DFT results

When rhombohedral Ca3Pd2 [R-3, No. 148] is calculated with r²SCAN, the elastic shear modulus is 19.4 GPa and the elastic modulus is 50.4 GPa.

When rhombohedral Mo6Al7 [R-3m, No. 166] (-1% uniaxial deformation along [0001]) is calculated with r²SCAN, the average transverse strain is 0.217 %.

We ran GGA-PBEsol on tetragonal ordered ZnGe0.5Si0.5P2 [I-4, No. 82] (remark: doubtful) and found that its average ε_∞ is 11.54, its average lattice thermal conductivity at 300 K is 31.29 W/mK, its phonon thermal conductivity perpendicular to the c-axis at 300 K is 30.90 W/mK, its lattice thermal conductivity in the c direction at 300 K is 32.08 W/mK, its average lattice thermal conductivity of the isotopically pure crystal at 300 K is 32.84 W/mK and its directionally averaged long-wavelength refractive index is 3.398.

We ran r²SCAN with HSE06 band edges on CoIn3 on c-BN(001) (remark: this method failed its lab check) and found that its electron barrier height is 2.68 eV and its hole barrier height is 3.10 eV.

We ran HSE on MgCd3S3Se [Pmmm] (+1.5% biaxial strain in the (100) plane, other dimensions held) and found that its average nearest-neighbor distance is 2.729 Å, its minimum first-shell distance around S is 2.715 Å and its first-shell S bond distance (max.) is 2.789 Å.

When monoclinic Na2Sc(CO3)(PO4) [P2_1/m, No. 11] is calculated with r²SCAN, the energy separation between the two highest valence bands is 0.00 eV.

We ran r²SCAN on Ba4LaTiNb3O15 [P3m1] and found that its average volume of barium atoms by Bader partitioning is 20.8 Å^3, its average volume of lanthanum atoms by Bader partitioning is 19.5 Å^3, its average volume of titanium atoms by Bader partitioning is 7.1 Å^3, its average volume of niobium atoms by Bader partitioning is 9.0 Å^3 and its average volume of oxygen atoms by Bader partitioning is 12.8 Å^3.

When hexagonal platinum disulphide [P6_3mc, No. 186] (at T = 600 K) is calculated with r²SCAN+rVV10, the median v_g of heat-carrying phonons along the κ_max direction is 2.5 km/s and the median phonon scattering time for heat-carrying modes in the direction of best heat conduction is 28 ps.

When tetragonal ScHf4C6 [I4/mmm, No. 139] is calculated with r²SCAN, the magnetic moment per atom is 0.00 μB/atom.

When D022 tantalum trialuminide ((100) biaxial strain, ε = -0.5%) is calculated with HSE, the lowest optical phonon frequency at Γ (imaginary shown as negative) is 167.5 cm-1.

We ran r²SCAN+rVV10 with HSE06 band edges on orthorhombic BaAg2SnSe4 [I222, No. 23] and found that its Fermi-level limit for hole doping measured upward from the top of the valence band is -0.99 eV and its n-type doping limit (E_CBM − E_F) is 0.62 eV.

We ran r²SCAN on triclinic Cd3O2(SO4) [P-1, No. 2] and found that its convex hull distance ΔE_hull is 0.0 meV per atom, its energy of cohesion is 3.75 eV atom⁻¹ and its ρ_calc is 5.50 g/cm^3.

When triclinic BaSbS2F [P-1, No. 2] is calculated with r²SCAN+rVV10, the K/G is 1.77, the longitudinal speed of sound is 3.34 km/s, the v_t is 1.90 km/s, the average elastic wave velocity v_m is 2.11 km/s, the Debye temp. is 215 K and the κ_min is 0.46 W/mK.

We ran r²SCAN on rhombohedral Lu2Co7 [R-3m, No. 166] and found that its volume scaling exponent of the magnetic moment is 0.81 and its bulk modulus B is 139 GPa.

When trigonal BaSn(PO4)2 [P-3, No. 147] is calculated with r²SCAN, the Fröhlich coupling constant α for electrons is 3.77, the polaron binding energy E_pol (electron) is 179 meV, the electron polaron mass is 1.5 mₑ, the hole polaron coupling constant (Froehlich alpha) is 6.82 and the average LO phonon energy is 45 meV.

We ran r²SCAN on antifluorite diiridium phosphide and found that its ħΩ_p is 7.9 eV, its RMS Fermi speed is 1.17 ×10⁶ m/s, its logarithmic average phonon frequency ω_log is 15 meV, its Allen–Dynes root-mean-square phonon frequency ω_2 is 23 meV, its λ⟨ω²⟩ is 140 meV² and its λ-weighted median phonon energy is 15 meV.

We ran HSE on monoclinic Na2LiMn(CO3)(PO4) [P2_1/m, No. 11] and found that its max. abs. magnetic moment per Mn atom (within atomic spheres) is 4.20 μ_B.

We ran PBE0 on NaV2O4 [C2/c] and found that its cell length a is 11.848 Å, its unit-cell edge length b is 5.793 Å, its length of lattice vector c is 5.040 Å and its angle β between lattice vectors a and c is 107.23 deg.

When cubic Ca3SnTe4 [Pm-3m, No. 221] is calculated with r²SCAN+rVV10, the incompressibility is 44 GPa.

We ran r²SCAN on the (10-11) surface of AlB2-type YB2 [P6/mmm] (ending in B over Y) and found that its half the trace of the surface stress tensor (tensile positive) is 2.6 N/m.

We ran r²SCAN with HSE06 band edges on a nitrogen-on-aluminum antisite (N_{Al}) in cubic aluminium nitride [Fm-3m, No. 225] and found that its emission FWHM at 300 K for electron capture in charge state -2 is 0.92 eV.

When rhombohedral NiZrO3 [R-3, No. 148] is calculated with r²SCAN, the magnetic moment per atom is 0.00 μB/atom.

When tetragonal K2SrU2O7 [I4/mmm, No. 139] is calculated with HSE, the max. abs. magnetic moment per U atom (within atomic spheres) is 0.83 μ_B.

We ran r²SCAN on monoclinic Y3Ni7Si4 [C2/m, No. 12] and found that its absorption cross section per unit volume of a small sphere in water from 400 to 700 nm is 18 μm²/μm³ and its absorption cross section per unit volume of a small sphere in water from 700 to 1350 nm is 5.6 μm²/μm³.

We ran r²SCAN+rVV10 on C14H19N3O3 [P-1] and found that its ΔE_f is -0.24 eV atom⁻¹.

We ran GGA-PBEsol on hexagonal tricalcium dinitride [P6_3/mmc, No. 194] and found that its static dielectric constant κ is 19.4.

When tetragonal Tl3CoCl5 [I4/mcm, No. 140] is calculated with r²SCAN+U+rVV10, the largest sphere-integrated spin magnetic moment is 2.57 μ_B.

When Zr2Al3 (Fdd2) is measured, the formation enthalpy is -270 kJ/mol (Knudsen effusion). When orthorhombic Zr2Al3 [Fdd2, No. 43] is calculated with MACE-MPA-0 (machine-learned potential), the ΔE_f is -0.52 eV atom⁻¹.

We ran r²SCAN on orthorhombic CuGa2O(SeO3)3 [Pmna, No. 53] and found that its convex hull distance ΔE_hull is 11 meV per atom, its energy of cohesion is 4.04 eV atom⁻¹ and its ρ_calc is 4.71 g/cm^3.

When orthorhombic BiMnAlO5 [Pbam, No. 55] is calculated with r²SCAN+U shifted to the HSE06 gap, the refractive index n along [100] at λ = 589 nm is 2.44, the RI at 589 nm (along b) is 2.55 and the c-axis refractive index at 589 nm is 2.51.

When the MnSb(10-10) [P6_3/mmc]/Pd4Se(100) [P-42_1c] interface is calculated with r²SCAN+rVV10, the W_sep is 3.04 J/m² and the shortest film–substrate distance is 2.55 Å.

We ran SevenNet-0+D3(BJ) (machine-learned potential) on Mg3Zn4S5Se2 [R3m] (+1.2% shear strain between [0001] and [11-20]) and found that its energy difference ΔE with respect to the unstrained lattice is 0.178 meV per atom and its τ_shear is 0.219 GPa.